Comparing methods with experiment: lattice thermal conductivity at 300 K

marcasite FeTe2 (Pnnm): calculated: DFT (r2SCAN) 18 W/(m K); Boltzmann equation in r²SCAN 18.4 W/(m K); Boltzmann equation in PET-MAD, on a structure that the potential relaxed and DFT didn't, by the Boltzmann equation in a learned potential 16.48 W/(m K) | expt.: 3.36 W/(m K) (thermal conductivity, polycrystal, 300 K, measured total)
KAlSi3O8 (P-1): calculated: Boltzmann equation in r²SCAN 2.2 W/(m K); Slack's formula on r²SCAN's elastic constants 1.9 W/(m K); Boltzmann equation in the hybrid HSE06, by the Boltzmann equation in HSE06 2.36 W/(m K) | expt.: 2.49 W/(m K) (thermal conductivity, microcline, polycrystal, 298 K); 2.4 W/(m K) (thermal conductivity, microcline, 298 K)
layered LiCoO2 (R-3m): calculated: DFT (PBEsol) 28.47 W/(m K); DFT (r2SCAN) 31.54 W/(m K); Boltzmann equation in r²SCAN+U 30.2 W/(m K); Boltzmann equation in r²SCAN+U+rVV10 34.3 W/(m K); Boltzmann equation in r²SCAN 29.7 W/(m K) | expt.: 4 W/(m K) (thermal conductivity, polycrystal, 280 K, steady-state)
AgP2 (P21/c): calculated: Boltzmann equation in r²SCAN 1.21 W/(m K); Boltzmann equation in r²SCAN+rVV10 1.35 W/(m K); DFT (PBEsol) 1.405 W/(m K); PET-OMat-S (machine-learned potential) 0.897 W/(m K); DFT (r2SCAN) 1.259 W/(m K) | expt.: 1.2 W/(m K) (thermal conductivity, polycrystal, 295 K, less the electrons' part, lattice part of the measured thermal conductivity)
chalcopyrite CdSnAs2 (I-42d): calculated: Boltzmann equation in the hybrid HSE06, by the Boltzmann equation in HSE06 9.29 W/(m K); DFT (PBEsol) 7.864 W/(m K); DFT (r2SCAN) 9.116 W/(m K); r²SCAN+rVV10 8 W/(m K); PET-OMat-S+D3(BJ) (machine-learned potential) 5.716 W/(m K) | expt.: 4 W/(m K) (thermal conductivity, 298 K); 7.5 W/(m K) (thermal conductivity, polycrystal, 300 K)
monoclinic Cu2SnS3: calculated: DFT (r2SCAN) 5.9 W/(m K) | expt.: 2.38 W/(m K) (thermal conductivity, polycrystal, 94% dense, 323 K, less the electrons' part, laser flash)
Ce3Cu3Sb4 (I-43d): calculated: DFT (r2SCAN) 2.6 W/(m K) | expt.: 1.6 W/(m K) (thermal conductivity, 300 K, less the electrons' part)
Ag3SnP7 (P21/m): calculated: Boltzmann equation in the hybrid HSE06, by the Boltzmann equation in HSE06 2.71 W/(m K); DFT (r2SCAN) 2.9 W/(m K) | expt.: 1.5 W/(m K) (thermal conductivity, polycrystal, 295 K, less the electrons' part, lattice part of the measured thermal conductivity)
rock-salt SrO (Fm-3m): calculated: Slack's formula on r²SCAN's elastic constants 37.9 W/(m K); Boltzmann equation in r²SCAN 13.4 W/(m K); DFT (PBEsol) 12.17 W/(m K); Boltzmann equation in the hybrid HSE06, by the Boltzmann equation in HSE06 11.65 W/(m K); DFT (r2SCAN) 13 W/(m K) | expt.: 10 W/(m K) (thermal conductivity, ceramic, 298 K); 12 W/(m K) (thermal conductivity, 300 K)
chalcostibite CuSbS2: calculated: DFT (PBEsol) 3.193 W/(m K); PET-OMat-S (machine-learned potential) 2.466 W/(m K); Boltzmann equation in r²SCAN+rVV10 3.41 W/(m K); DFT (r2SCAN) 3.156 W/(m K); PET-MAD-S 1.6 (machine-learned potential) 2.714 W/(m K) | expt.: 1.5 W/(m K) (thermal conductivity, 300 K)
AlP (F-43m): calculated: Boltzmann equation in PET-MAD, on a structure that the potential relaxed and DFT didn't, by the Boltzmann equation in a learned potential 111.8 W/(m K) | expt.: 92 W/(m K) (thermal conductivity, sphalerite, 300 K); 90 W/(m K) (thermal conductivity, zincblende, 298 K)
lizardite-1T (Mg3Si2O5(OH)4): calculated: Boltzmann equation in r²SCAN+rVV10 14.78 W/(m K) | expt.: 2.33 W/(m K) (thermal conductivity, lizardite, 298 K)
rock-salt NaF (Fm-3m): calculated: DFT (r2SCAN) 19 W/(m K); PET-MAD-S 1.6+D3(BJ) (machine-learned potential) 24.22 W/(m K) | expt.: 240 W/(cm K), or 24000 W/(m K) (thermal conductivity, single crystal, low-temperature peak maximum of an exceptionally pure crystal); 21.1 W/(m K) (thermal conductivity, single crystal, 298 K)
half-Heusler LuNiSb (F-43m): calculated: PET-OMat-S (machine-learned potential) 10.71 W/(m K); DFT (r2SCAN) 11.1 W/(m K); Boltzmann equation in r²SCAN 11.21 W/(m K); DFT (PBEsol) 12.21 W/(m K); Boltzmann equation in the hybrid HSE06, by the Boltzmann equation in HSE06 10.84 W/(m K) | expt.: 5.9 W/(m K) (thermal conductivity, polycrystal, 300 K, less the electrons' part, laser flash)
defect chalcopyrite ZnIn2Te4: calculated: DFT (PBEsol) 2.53 W/(m K); PET-OMat-S (machine-learned potential) 2.752 W/(m K); Boltzmann equation in r²SCAN+rVV10 3.53 W/(m K); Boltzmann equation in PBEsol 2.69 W/(m K); Boltzmann equation in the hybrid HSE06, by the Boltzmann equation in HSE06 3.62 W/(m K) | expt.: 2.1 W/(m K) (thermal conductivity, 300 K)
Li3Sb (Fm-3m): calculated: DFT (PBEsol) 3.058 W/(m K) | expt.: 2 W/(m K) (thermal conductivity, polycrystal, 98% dense, 300 K, less the electrons' part, laser flash with Dulong-Petit heat capacity)